Computed values

compound & symmetry & case & method & remark & result & expt. \\
\hline
zinc-blende boron monoarsenide & - & interstitial C diffusion, charge state 0, unpaired electrons: 2 & RPA+ on HSE06's orbitals & If the spin changes on the way, to 0 unpaired electrons, the barrier in r2SCAN could be as low as 0.84 eV; If the spin changes on the way, to 0 unpaired electrons, the barrier in HSE06 could be as low as 0.78 eV; this method missed its lab check & activation energy for 3D migration 0.98 eV & - \\
PtPdMg$_{2}$Ca & Cmcm & - & PBEsol & - & incompressibility 72 GPa & - \\
Ga$_{2}$ZnRh$_{4}$Sc & P4/mmm & - & r2SCAN & - & Re(ε) at 633 nm 7.1; imaginary part of the dielectric function at 633 nm 18 & - \\
SrAl2(PO4)2F2 & P212121 & - & r2SCAN & - & energy above the convex hull 0.0 meV atom⁻¹; E$_{coh}$ 5.85 eV per atom; ρ$_{calc}$ 3.58 g/cc & SrAl2(PO4)2F2 (orthorhombic): density = 3.59 g/cm³ (calculated from X-ray cell) \\
BaAg2NiF6 & P21/c & - & r2SCAN+U shifted to the HSE06 gap & - & threshold energy for direct absorption of 1 per micrometer 4.88 eV; calculated onset energy in excess of the band gap E$_{g}$ 0.88 eV; threshold energy for direct absorption of 10 per micrometer 6.60 eV; 589 nm absorption coefficient due to k-conserving transitions 0.00 per μm; theoretical maximum power conversion efficiency of a 0.5 μm thick solar cell from direct absorption 0.0 % & - \\
Hg$_{4}$Ra & I4/mmm & - & r2SCAN & - & main component V$_{zz}$ of the EFG tensor at Ra -9.05 ×10²¹ V/m²; EFG asymmetry parameter η at the Ra site 0.00 & - \\
orthorhombic lead(II) zirconate (0 0 1) & - & top layer O, then O and 2 Zr, from the bulk band edges & r2SCAN & - & surface ionization energy 5.30 eV & - \\
Zn$_{2}$Cu$_{2}$Sr$_{3}$Sb$_{4}$ & P$\bar{3}$m1 & - & r2SCAN+rVV10 & - & V/N 26.2 A^3/atom & - \\
Pt$_{2}$CoFe & P4/mmm & - & r2SCAN & - & incompressibility 224 GPa & - \\
amorphous Si54Ca35La11 oxide & - & - & r2SCAN+rVV10 & a learned potential made the glass & optical dielectric constant 2.79; ε$_{s}$ 9.50 & - \\
orthorhombic zinc germanium dinitride & Pna2$_{1}$ & - & r2SCAN & - & energy above the convex hull 0.0 meV atom⁻¹; E$_{coh}$ 4.07 eV per atom; ρ$_{calc}$ 6.07 g/cc & - \\
Hg$_{2}$SiSe$_{4}$ & I$\bar{4}$ & - & MACE-MPA-0 (machine-learned potential) & - & incompressibility 30 GPa & - \\
K2Mg2Si2O7 & P-31m & (10-10) surface, 4.4 Å film & r2SCAN+rVV10 & - & surface ionization energy 4.42 eV & - \\
PtCaSr$_{3}$O$_{6}$ & R$\bar{3}$c & - & r2SCAN & - & phonon cutoff frequency 612 cm-1; highest LO phonon frequency at Γ 612 cm-1; ⟨ω$_{ph}$⟩ 294 cm-1; Debye temperature from the mean phonon frequency 565 K; width of the largest phonon bandgap 15 cm-1; zero-point energy 54.8 meV atom⁻¹ & - \\
ordered Ti$_{0.5}$Zr$_{0.5}$O$_{2}$ & Pmc2$_{1}$ & in the TiGeO$_{4}$ lattice & WC & - & calculated min. direct gap 3.333 eV & unstrained Ti0.5Zr0.5O2 (alloy, Pbcn): band gap = 3.65 eV (diffuse reflectance at room temperature) \\
fcc Co(100) on top of CuAlSe$_{2}$(103) & - & - & r2SCAN+rVV10 & this method failed a lab check: work of separation & work of interfacial separation 1.82 J/m² & - \\
C$_{10}$H$_{13}$Cl$_{3}$N$_{4}$Ni & Cc & - & HSE06 & - & calculated E$_{g}$^dir 3.10 eV & - \\
Al$_{2}$MoTi$_{3}$ (02$\bar{2}$1) & P$\bar{3}$m1 & - & r2SCAN & - & E$_{vac}$ − E$_{F}$ 3.77 eV & - \\
InK$_{4}$I$_{4}$Br & Cm & - & PBEsol & - & hole eff. mass (directional harmonic avg.) 0.618 m0; Hill shear modulus 6.29 GPa; Young's modulus (Voigt–Reuss–Hill average) 16.37 GPa; highest zone-center phonon frequency of the computed cell 118.3 cm-1; ΔE$_{mix}$ vs. I4/m K$_{4}$InBr$_{5}$ and I4/m K$_{4}$InI$_{5}$ 4.404 meV atom⁻¹; ν$_{VRH}$ 0.301 & - \\
Pd$_{2}$Ge/InAs(001) interface & - & - & r2SCAN with HSE06 band edges & this method failed a lab check: a barrier's change between two contacts on one III–V crystal; this method failed a lab check: a barrier's change between two nitrides or other such compounds on Si or Ge & φ$_{Bn}$ -0.42 eV; φ$_{Bp}$ 0.67 eV & - \\
MgAuZn & P-62m & - & r2SCAN & - & main component V$_{zz}$ of the EFG tensor at Mg 0.44 ×10²¹ V/m²; EFG asymmetry parameter η at the Mg site 0.58; Mg quadrupolar coupling magnitude 2.11 MHz; maximum magnesium nuclear quadrupole resonance (NQR) frequency 0.600 MHz; main component V$_{zz}$ of the EFG tensor at Zn -2.38 ×10²¹ V/m²; EFG asymmetry parameter η at the Zn site 0.33 & - \\
In$_{5}$Pt$_{3}$Cs$_{2}$ & R$\bar{3}$m & - & r2SCAN+rVV10 & - & formation energy from the elements -0.46 eV per atom & - \\
ZrTiSnO6 & P42nm & - & r2SCAN & - & highest polar longitudinal optical phonon frequency 761 cm-1 & - \\
Pt$_{3}$Pd$_{2}$Nb & P2$_{1}$/m & - & r2SCAN & - & interband contribution to ε$_{2}$ at 0.5 eV 83; interband contribution to ε$_{2}$ at 0.75 eV 60; interband contribution to ε$_{2}$ at 1 eV 43; interband contribution to ε$_{2}$ at 1.25 eV 40; interband contribution to ε$_{2}$ at 1.5 eV 44; interband contribution to ε$_{2}$ at 2 eV 39 & - \\
ordered Ta$_{0.5}$Nb$_{0.5}$As & Imm2 & - & r2SCAN & - & calculated VBM–CBM gap 0.00 eV & - \\
hexagonal lanthanum sesquioxide & - & $\mathrm{Si_{La}}$-$\mathrm{Sr_{La}}$ complex & PBE0 & the host may rearrange around Si_La–Sr_La(+2); the host may rearrange around Sr_La(+1) & binding energy E$_{b}$ for $\mathrm{Si_{La}}^{+}$ + $\mathrm{Sr_{La}}^{+}$ -> ($\mathrm{Si_{La}}$-$\mathrm{Sr_{La}}$)$^{2+}$ (energy released on pairing) 0.86 eV & - \\
ordered Pt$_{5}$Al$_{0.5}$Ga$_{0.5}$As & I4/mmm & in the Ni$_{10}$AlGaAs$_{2}$ lattice & optB86b-vdW & - & mean density of states in a window of roughly ±0.4 eV centred on E$_{F}$ 0.126 states/eV per atom & - \\
Zn$_{5}$Au$_{2}$Ru & I4/mmm & - & r2SCAN & - & G 47.2 GPa; modulus of elasticity 127 GPa; ν 0.35; ρ$_{calc}$ 11.7 g/cc; hydrostatic bulk modulus 139 GPa; universal anisotropy index (5G_V/G$_{R}$ + K$_{V}$/K$_{R}$ − 6) 0.76 & - \\
V$_{2}$MnBaK$_{2}$O$_{8}$ & P$\bar{3}$m1 & - & r2SCAN + SOC & - & magnetocrystalline anisotropy constant -0.022 MJ/m³; magnetic anisotropy energy (MAE) -0.029 meV per magnetic atom; spin part of the magnetisation 0.28 T & - \\
RhCuCa$_{3}$O$_{6}$ & C2/c & Ca 2p core electrons, reference: calcium, in space group 225 & r2SCAN & - & initial-state core-level shift -3.37 eV; screening contribution to ΔE$_{B}$ 2.06 eV & - \\
Ta2C & Pnma & - & r2SCAN & - & V/N 13.8 A^3/atom & Ta2C (P-3m1): volume = 13.77 Å³/atom (293 K, diffraction) \\
GaCoDy$_{3}$Se$_{7}$ & P6$_{3}$ & - & r2SCAN & 4f levels left out & energy above the convex hull 42 meV atom⁻¹; ρ$_{calc}$ 6.95 g/cc; μ$_{net}$ without 4f moments 0.00 μB per formula unit & - \\